Calculated properties

According to DFT (PBEsol), C15b SnCu4Mg has a mean atomic volume of 14.1 Å3/atom.

At the r2SCAN+rVV10 level, Nb2Pt2Se5Te3 (P3m1) shows a mean atomic volume of 24.0 Å3/atom.

According to r2SCAN+rVV10, the rubidium ytterbium iodide RbYbI3 (Pnma) has a mean atomic volume of 40.3 Å3/atom.

According to DFT (r2SCAN), CrFe3 (Cmmm) has a mean atomic volume of 11.5 Å3/atom.

According to r2SCAN+SOC, the Nb-Ga compound Nb2Ga (I4/mmm) has a mean atomic volume of 17.1 Å3/atom.

According to DFT (PBEsol), Hg2SeS (P-4m2) (SL with (m, n) = (1, 1)) has a mean atomic volume of 27.2 Å3/atom.

At the DFT (r2SCAN) level, the Mg-Pd-Pt compound MgPd4Pt4 (I4/mmm) shows a mean atomic volume of 15.1 Å3/atom.

Measurements on TiTe3O8 (Ia-3) find a volume of 13.70 Å³/atom (diffraction). According to hybrid DFT (HSE06), winstanleyite (TiTe3O8) has a mean atomic volume of 14.3 Å3/atom.